Computed values

- YOF (P21/c, monoclinic), Y_{i} center, at the allowed chemical potentials that minimize its formation energy: r2SCAN with HSE06 band edges (remark: further charges may be stable) defect formation energy at the valence band maximum (q = -3) 24.14 eV
- chalcopyrite CuGaS2 (I-42d): r²SCAN cell length a 5.322 angstrom, cell parameter along the c axis 10.510 angstrom [experimental value: a = 5.34, c = 10.47 Å (experimental value quoted from Hahn et al.)]
- Hf-Fe-In compound Hf3Fe2In3 (P-62m, hexagonal): r²SCAN bandwidth of the spin-wave dispersion 373 meV
- BiLiGe3Te5 (R3m, rhombohedral): r2SCAN+rVV10 formation enthalpy -0.3 eV per atom
- Li3WP2O8 (C2/m, monoclinic): r2SCAN+U net spin moment 0.0 Bohr magnetons per atom
- CdN6 (C2), +2.4% uniaxial strain along [100]: r²SCAN V/N 15 Å^3/atom
- K3Ce3PaS8 (potassium cerium protactinium sulfide) (R-3m, rhombohedral): r2SCAN+rVV10 net spin moment 0.3 Bohr magnetons per atom
- Zr3RhAl3Si2 (P-62m): r²SCAN principal component of the electric field gradient at the aluminum site -2.02 ×10²¹ V/m², EFG asymmetry parameter η at the Al site 0.48, magnitude of CQ(Al) 7.17 MHz, highest zero-field quadrupole resonance frequency of the Al nuclei 2.07 MHz, principal component of the electric field gradient at the silicon site -2.69 ×10²¹ V/m², EFG asymmetry parameter η at the Si site 0.00
- paraelectric Al2BaO4, barium hopping between interstitial positions, ion charge: 2, path: the easiest: HSE06 on a learned potential's paths E_mig 1.00 eV
- Ti-Pt-Cu compound Ti4PtCu (P4/mmm, tetragonal): GGA-PBEsol formation enthalpy -0.4 eV per atom
- Ni8Ge2As (C2/m, monoclinic): r²SCAN plasma frequency 3.70 eV, RMS Fermi velocity 3.27 ×10⁵ m/s, ρ0 × λ 12.5 ×10⁻¹⁶ Ω m², ħω_p,min 2.92 eV, ħω_p (max) 4.22 eV, resistivity scaling figure of merit ρλ for the best axis 10.1 ×10⁻¹⁶ Ω m²
- trigonal SnS2(0001) covered by B1 KF(100): r2SCAN+rVV10 work of separation 0.195 J/m2, shortest film–substrate distance 3.27 angstrom, interface dipole potential step ΔV -0.140 eV
- stibnite Sb2S3 (Pnma, orthorhombic), Sb_{i} center: r2SCAN+rVV10 with HSE06 band edges zero-phonon line (ZPL) for hole capture at q = +2 1.10 eV, mean energy of the phonons coupled to hole capture by a centre of charge +2 34 meV, FWHM at 300 K of the luminescence from hole capture by a centre of charge +2 0.36 eV
- orthorhombic GeS(100) covered by cubic NbC(100): r2SCAN+rVV10 shortest film–substrate distance 2.79 angstrom, interface dipole potential step ΔV -0.19 eV
- Fe3SnGe2 (P6/mmm): r²SCAN mean interband ε″ (800–2500 nm) 41
- Ti3Nd2O8Cl2 (Pbcn, orthorhombic): r²SCAN formation enthalpy -3.4 eV per atom
- NiMgKAtO6 (P312, trigonal): r2SCAN+U shifted to the HSE06 gap refractive index in the long-wavelength limit 1.83, optical dielectric constant 3.35, n(589 nm) 1.90, long-wavelength refractive-index anisotropy 0.177, Δn(589 nm) 0.222, direct absorption edge (α = 1 μm⁻¹) 2.82 eV
- Pd3Ge4 (palladium germanide) (R-3m, rhombohedral), Co_{Pd} center (next to 7 Ge and 1 Pd), on 1 of 12 sublattice sites: r²SCAN cell length a 3.911 angstrom, cell parameter along the c axis 27.02 angstrom, average nearest-neighbor distance at the 8-coordinate dopant site 2.447 angstrom, change in average atomic volume -2.063 %
- Cd3HgZn2Te3Se3 (Cm): PET-OMat-S (machine-learned potential) V/N 31 Å^3/atom
- K3BrCl2 (P-3m1): HSE calculated energy gap 5.9 eV
- Ga2Ca3Ge4O14 (C2, monoclinic): r²SCAN powder d_eff 0.92 pm/V, max. d_SHG (all polarizations parallel) 1.44 pm/V, Miller's delta 0.074 pm/V
- Fd-3m C(110) on C2/m BaBiO3(111): r2SCAN+rVV10 shortest film–substrate distance 1.37 angstrom
- single-layer WS2 contacted by Al(111): r2SCAN+rVV10 work of adhesion W_adh for rigid separation 0.371 J/m2, interfacial separation d_int 3.36 angstrom, work function Φ of the contact 4.16 eV, vacuum-level shift ΔE_vac upon sheet adsorption 0.213 eV
- AgCuIn2S4 (silver copper indium sulfide) (I-42m, tetragonal), at T = 300 K: r²SCAN 50% quantile of the κL-weighted phonon frequency distribution for a 100 nm grain size 51 1/cm, 90% quantile of the κL-weighted phonon frequency distribution for a 100 nm grain size 105 1/cm
- Sr-Zn-Al compound Sr2ZnAl7 (P-4m2, tetragonal): r²SCAN electronic density of states at the Fermi level N(EF) 0.21 per eV per atom
- BiFeSbO6 (P-3): r2SCAN+U bulk-to-shear modulus ratio 2.10, longitudinal wave velocity 5.99 km s⁻¹, transverse sound velocity 3.23 km s⁻¹, Debye velocity 3.61 km s⁻¹, TD 463 K, amorphous limit of the lattice thermal conductivity 1.3 W/(m K)
- RbNaS (P4/nmm), at 300 K: r2SCAN+rVV10 third-order anharmonic force in classically sampled thermal configurations as a percent of the harmonic force 24, 4ph percentage of the scattering rate of heat-carrying modes 12, percent of lattice heat conduction due to interband phonon tunneling 5
- SnGe2Sb2Te6 (R3m), at 6 GPa: rVV10 (remark: without LO-TO splitting) ω_max(Γ) 186 1/cm
- Ca2BN2F (Pnma, orthorhombic), at T = 300 K: r²SCAN median mean free path of heat-carrying phonons 12 nm, median group velocity of heat-carrying phonons 3.1 km s⁻¹, median phonon scattering time for heat-carrying modes 3.5 ps
- MoSi2O6 (C2/c, monoclinic), (100) face, terminated by O over Mo, from the bulk band edges: r2SCAN+U surface ionization energy 5.8 eV
- Ca-Cd compound CaCd5 (P6/mmm, hexagonal): r²SCAN calculated density 6.955 g/cm³, ⟨dNN⟩ 3.011 angstrom, cell length a 5.897 angstrom, cell parameter along the c axis 4.774 angstrom, average Cd-site bond length (first coordination sphere) 2.937 angstrom
- AlTlPAs (P3m1, trigonal): GGA-PBEsol bulk modulus B0 63 GPa